Calculated properties

With DFT-r2SCAN, we obtain for NaErSe2 [R-3m, rhombohedral] (calculated at 600 K) a median group velocity vg of the heat carriers in the most thermally resistive direction of 1.2 km s⁻¹ and a median lifetime of heat-carrying phonons along the direction of lowest thermal conductivity of 5.2 ps.
Calculations on Na2Mn2VSe4 [C2/m, monoclinic] with DFT-r2SCAN yield an enthalpy of formation of -1.09 eV per atom.
With DFT-HSE06, we obtain for BaAs2P [C2/m, monoclinic] (carriers: holes) a smallest HSE06-calculated vertical energy distance from the hole band to the next band near the VB edge of 1.45 eV.
Calculations on CoTe6O13 [P-1, triclinic] with r2SCAN+U yield a Néel temperature TN of 9.0 K, a mean-field transition temperature TMF of 13 K, a Curie–Weiss temperature of -13 K, a spin wave (SW) bandwidth WSW of 2.3 meV, a speed of the fastest magnons of 1.6 km s⁻¹ and a spin-wave velocity along the slowest direction of 0.94 km s⁻¹.
Calculations on MnAuSn [F-43m] with DFT-r2SCAN yield a magnetic moment per atom of 1.40 μ_B/atom. In the lab, it shows a saturation moment per atom of 1.267 μB (saturation magnetisation).
With DFT-r2SCAN, we obtain for Sc5Pb3 [P63/mcm] an imaginary part of the interband dielectric function at 3 eV of 9.2 and an imaginary part of the interband dielectric function at 5 eV of 13.
Calculations on Th4AmO10 [I4/mmm] with DFT-r2SCAN yield a magnetic moment per atom of 0.33 μ_B/atom.
Calculations on TaNb9 [P4/mmm] (+2% biaxial strain in the (001) plane, other dimensions held) with DFT-r2SCAN yield a mean nearest-neighbor separation of 2.894 Å, a shortest Nb–neighbor distance in the first coordination shell of 2.889 Å and a longest Nb bond length in the first coordination shell of 2.901 Å.
Calculations on LaAg3S3 [R-3] with DFT-r2SCAN yield a Fröhlich α (electrons) of 0.857, an electron polaron binding energy of 27 meV, an electron polaron mass of 0.33 m_0 and a ⟨ħω_LO⟩ of 31 meV.
With DFT-r2SCAN, we obtain for InS [Pnnm, orthorhombic] an elastic tensor component C44 of 18.2 GPa, an elastic tensor component C55 of 19.3 GPa and an elastic tensor component C66 of 30.1 GPa.
Calculations on Y12Fe6Sn [Im-3, cubic] with DFT-r2SCAN yield a volume of 25.0 Å³ per atom.
Calculations on BeGa2SnP4 [I-4, tetragonal] with DFT-r2SCAN yield a strain ε of the best symmetry-retaining coincidence lattice with Si(001) of 0.1 %, a minimum matching area on Si(001) within 2% lattice mismatch of 30 Å², a misfit strain for the best simple symmetry-preserving match to Si(001) of 0.1 % and a strain ε at the optimal simple lattice match with Si(001) of 0.1 %.
With DFT-r2SCAN, we obtain for YRh4B4 [P42/nmc, tetragonal] a λep of 1.04, a share of the total EPC constant due to the three lowest-frequency phonon branches of 18 %, a superconducting Tc of 13 K, a superconducting Tc from anisotropic theory of 14 K, a Tc^McMillan of 14 K and a Tc (Allen-Dynes) of 15 K. In the lab, it shows an electron–phonon coupling constant of 0.69 (by McMillan's formula, from Tc and Debye temperature) and a superconducting temperature of 11.3 K (CeCo4B4 type).
With HSE06 + SOC, we obtain for p-type conduction in Ga2SiS [I-42d, tetragonal] a Seebeck coefficient S at T = 600 K and doping concentration 1e+18 cm⁻³ of 729 uV/K, a Seebeck coefficient S at T = 600 K and doping concentration 1e+19 cm⁻³ of 531 uV/K, a Seebeck coefficient S at T = 600 K and doping concentration 1e+20 cm⁻³ of 333 uV/K and a Seebeck coefficient S at T = 600 K and doping concentration 1e+21 cm⁻³ of 145 uV/K.
With HISS, we obtain for Sr2AlNbO6 [Fm-3m, cubic] ((111)-plane biaxial strain: +0.75%) a volume of 11.7 Å³ per atom.
Calculations on YCuGa [P-6m2, hexagonal] with DFT-r2SCAN yield an imaginary part of the interband dielectric function at 3 eV of 5.4 and an imaginary part of the interband dielectric function at 5 eV of 9.9.
Calculations on Mn2NiAl3 [P4/mmm, tetragonal] with DFT-r2SCAN yield a magnetic moment per atom of 0.00 μ_B/atom.
Calculations on Ta4VRu3 [Pmmm] with DFT-r2SCAN (remark: metallic, and in good metals electrons carry most of the heat) yield a K/G of 2.57, a vl of 5.22 km s⁻¹, a S-wave velocity VS of 2.65 km s⁻¹, an average elastic wave velocity vm of 2.97 km s⁻¹, a Debye temperature θD of 353 K and a glass limit of κ_lat of 0.94 W/m-K.
With DFT-HSE06, we obtain for TaAu5 [C2/m, monoclinic] a theoretical band gap Eg of 0.00 eV.
With DFT-HSE06, we obtain for As vacancy in Ag2VO2(AsO4) [P-1] (remark: further charges may be stable) a (0/+1) thermodynamic transition level above the valence band edge of 0.22 eV, a (0/+1) thermodynamic transition level below the conduction band edge of 2.69 eV, a (-1/0) thermodynamic transition level above the valence band edge of 1.21 eV, a (-1/0) thermodynamic transition level below the conduction band edge of 1.70 eV, a (-2/-1) thermodynamic transition level above the valence band edge of 1.40 eV and a (-2/-1) thermodynamic transition level below the conduction band edge of 1.50 eV.
With r2SCAN with HSE06 band edges, we obtain for O vacancy in AgAlO2 [Pna21] (site 4a at 0.03 0.57 0.31, in equilibrium with the phases into which the crystal would decompose) (remark: further charges may be stable) a defect formation energy at the valence band maximum (q = 0) of 4.25 eV.
Calculations on a Hf substitutional on Fe in CsCl-type FeSi (1/16 substitution) with optB88-vdW yield an electronic DOS in a window of about ±0.4 eV centered on the Fermi energy of 0.548 states/eV per atom, a spin polarization near EF of 9.45 %, a total spin magnetic moment of the cell of 1.901 μ_B and a maximum local spin moment of 0.266 μ_B.
With DFT-r2SCAN, we obtain for BaIr2Sn2 [I4/mmm, tetragonal] a perceptual lightness L* of 77, a redness (a*) of -4, a b* coordinate in CIELAB colour space of 5 and a CIE 1976 a,b chroma of 6.
With DFT-r2SCAN, we obtain for Ca3Ga2O6 [I4/mmm] (at 6 GPa) a lowest zone-centre optic mode frequency (negative when imaginary) of 99.47 1/cm, a relative permittivity εr (electronic contribution, averaged over directions) of 3.703, a direction-averaged n(0) of 1.924 and a birefringence Δn (ne − no) of -0.035.